Task: estimate the PBE result for Gd<sub>3</sub>Ni (Pnma).
Answer: crystal density 8.20 g cm⁻³, energy above the lowest-energy combination of other phases -11 meV atom⁻¹, cohesive energy 4.18 eV per atom and total DOS at the Fermi energy 1.38 per eV per atom

Q: What does PBEsol on HSE06 bands+SOC give for ordered Ga<sub>0.5</sub>Al<sub>0.5</sub>P (P-4m2) ((110)-plane biaxial strain: +3.6%)?
A: The orientation-averaged electron mobility at 300 K is 358.7 cm²/Vs, the average in-plane electron mobility at 300 K (strain plane) is 461.7 cm²/Vs, the orientation-averaged mobility of holes at 300 K is 444.2 cm²/Vs, the mean mobility of holes parallel to the strained plane at 300 K is 357.2 cm²/Vs and the hole drift mobility perpendicular to the plane of strain (T = 300 K) is 618.2 cm²/Vs.

Q: What does r2SCAN give for BaO<sub>5</sub>Ti<sub>2</sub> (Cmm2)?
A: The magnetization M is 0.00 Bohr magnetons per atom.

Q: What does r2SCAN give for Pd6Al2Ge (P-62m)?
A: The crystal density is 9.63 g cm⁻³, the energy above the lowest-energy combination of other phases is 41 meV atom⁻¹, the cohesive energy is 4.65 eV per atom and the total DOS at the Fermi energy is 0.34 per eV per atom.

Task: estimate the PBEsol+D3(BJ) result for ordered In<sub>0.75</sub>Ga<sub>0.25</sub>P (R3m) ((0001)-plane biaxial strain: -0.8%).
Answer: average electron effective mass 0.09 m₀

As measured, MnCO3 (R-3c) has a Néel temperature of 34.3 K (by adiabatic calorimetry, on natural crystals).
Q: What does r2SCAN+U fit to orders, Monte Carlo give for rhodochrosite (manganese carbonate)?
A: The Néel temperature T<sub>N</sub> from a fit to the energies of magnetic orderings is 27 K.

Task: estimate the PBE-D4 result for ZIF(Cd) functionalized with CH<sub>3</sub> at ligand site 2 and having Br at sites 4 and 5.
Answer: refraction index 1.455, DC dielectric constant 2.49 and largest cavity diameter 9.88 angstrom

Q: What does r2SCAN give for LiN<sub>3</sub>Ti<sub>2</sub> (Immm) (spin-restricted)?
A: The average volume per atom is 12.1 Å³/atom.

Q: What does PBEsol, fully quasi-harmonic give for TbH2 (Fm-3m)?
A: The direction-averaged CLTE (PBEsol, full QHA, T = 300 K) is 6.8 ppm/°C.

Task: estimate the r2SCAN result for Pb2VF6 (Fm-3m).
Answer: crystal density 7.65 g cm⁻³, energy above the lowest-energy combination of other phases 181 meV atom⁻¹ and cohesive energy 4.30 eV per atom

Q: What does r2SCAN give for AsRuTe (P2<sub>1</sub>/c)?
A: The shear elastic modulus is 93 GPa and the Young's modulus (Y) is 225 GPa.

Measurements on SnTe (Fm-3m) find a density of 6.48 g/cm³ and a cohesive energy of 568 kJ/mol, or 2.94 eV per atom (heats of formation).
Q: What does r2SCAN+rVV10 give for SnTe (Pnma)?
A: The crystal density is 6.35 g cm⁻³, the energy above the lowest-energy combination of other phases is 13 meV atom⁻¹ and the cohesive energy is 3.26 eV per atom.

Q: What does r2SCAN give for AgMoNbO<sub>6</sub> (P-42<sub>1</sub>m) (gap: HSE06, wavelength: 589, thickness: 500)?
A: The computed Kane energy at the minimum direct band gap is 0.00 eV.

Task: estimate the PBE result for ordered KI<sub>0.5</sub>Cl<sub>1.5</sub> (R-3m).
Answer: crystal density 2.23 g cm⁻³, energy above the lowest-energy combination of other phases 12 meV atom⁻¹ and cohesive energy 2.63 eV per atom

Task: estimate the TPSS result for N<sub>3</sub>TaW<sub>2</sub> (P-6m2).
Answer: DOS within ~0.4 eV of E<sub>F</sub> 0.462 states/eV per atom

Q: What does PBEsol give for Sc2AlN3 (I4/mmm)?
A: The a-axis lattice constant is 3.099 angstrom, the unit-cell parameter c is 12.97 angstrom, the crystal density is 4.237 g cm⁻³, the mean nearest-neighbor separation is 2.092 angstrom and the shortest interatomic distance is 2.071 angstrom.

In experiments on unstrained BP (zincblende, F-43m), the electron mass is 0.67 m_e (300 K).
Task: estimate the PBEsol result for zinc-blende BP (F-43m) (+2.4% biaxial strain in the (001) plane).
Answer: average electron effective mass 0.31 m₀

Q: What does r2SCAN+rVV10 give for CuGa<sub>3</sub>La<sub>2</sub> (P6/mmm)?
A: The K<sub>0</sub> is 73 GPa.

Experiment gives unstrained HfS2 (CdI2 type, P-3m1) a static permittivity of 23.1 (in the basal plane, 298 K, infrared reflectance).
Q: What does PBE+D3(BJ) give for 1T-HfS2 (P-3m1) (+3% biaxial strain in the (0001) plane, other dimensions held)?
A: The static dielectric constant is 31.4.

Q: What does r2SCAN give for ordered CoAs<sub>0.75</sub>P<sub>2.25</sub> (R3)?
A: The formation energy is -0.43 eV per atom.

Task: estimate the r2SCAN result for Ni3Pb2As2 (R-3m).
Answer: formation energy -0.06 eV per atom

Task: estimate the optB88-vdW result for SrTaO3 (Pm-3m) (on the lattice of BaTaO3).
Answer: DOS within ~0.2 eV of E<sub>F</sub> 0.249 states/eV per atom, Hill shear modulus 79.88 GPa, VRH Young's modulus 204.0 GPa, elastic stiffness c11 313.1 GPa, elastic stiffness c12 72.11 GPa and elastic stiffness c44 60.33 GPa

Q: What does r2SCAN+D4 give for C<sub>2</sub>Cl<sub>10</sub>O<sub>2</sub>Pt<sub>5</sub> (Cm)?
A: The average volume per atom is 23.4 Å³/atom.

Q: What does anisotropic Eliashberg theory in r2SCAN give for AlCdZr<sub>3</sub> (Cmmm)?
A: The anisotropic Eliashberg T<sub>c</sub> (r2SCAN) is 7.3 K.

Q: What does PBE give for CaCdAsI (P-6m2)?
A: The lowest ω<sub>opt</sub>(Γ) (< 0 if imaginary) is -59.00 cm-1.

Task: estimate the PBEsol, Reuss's bound at 300 K result for O<sub>6</sub>Ra<sub>2</sub>TiZr (Amm2).
Answer: bulk modulus in the Reuss approximation at 300 K calculated with the PBEsol functional 124.9 GPa

Measurements on GaP (F-43m) find an electron mass of 0.25 m_e (n-type, cyclotron mass, B along [100], pulsed-field cyclotron resonance).
Task: estimate the PBEsol result for zinc-blende GaP (F-43m) (-0.5% biaxial strain in the (001) plane).
Answer: average electron effective mass 0.31 m₀

Q: What does HSE06 give for Cs<sub>2</sub>H<sub>6</sub>MgSn (Fm-3m)?
A: The average volume per atom is 17.4 Å³/atom.

As measured, Cl3CsTl (perovskite) has an optical gap of 2.5 eV (approximate).
Q: What does HSEsol give for Cl<sub>3</sub>CsTl (Fm-3m)?
A: The computed E<sub>g</sub>^dir is 2.47 eV, the bandgap calculated with spin–orbit coupling (SOC) is 1.70 eV, the crystal density is 4.36 g cm⁻³ and the energy above the lowest-energy combination of other phases is 7 meV atom⁻¹.

Q: What does PBEsol give for ordered AlAs<sub>0.5</sub>Sb<sub>0.5</sub> (P-4m2) ((001)-plane biaxial strain: +0.75%)?
A: The longitudinal wave velocity of the polycrystalline aggregate is 5.114 km/s, the aggregate shear-wave velocity V<sub>S</sub> is 2.896 km/s and the θ<sub>D</sub> from elastic constants is 323.3 K.

Task: estimate the HSE06 result for O<sub>8</sub>SiZn<sub>6</sub> (I-42m).
Answer: average volume per atom 12.1 Å³/atom

Q: What does r2SCAN give for Ag3Sn2Sb (P63/mmc)?
A: The computed VBM–CBM gap is 0.00 eV.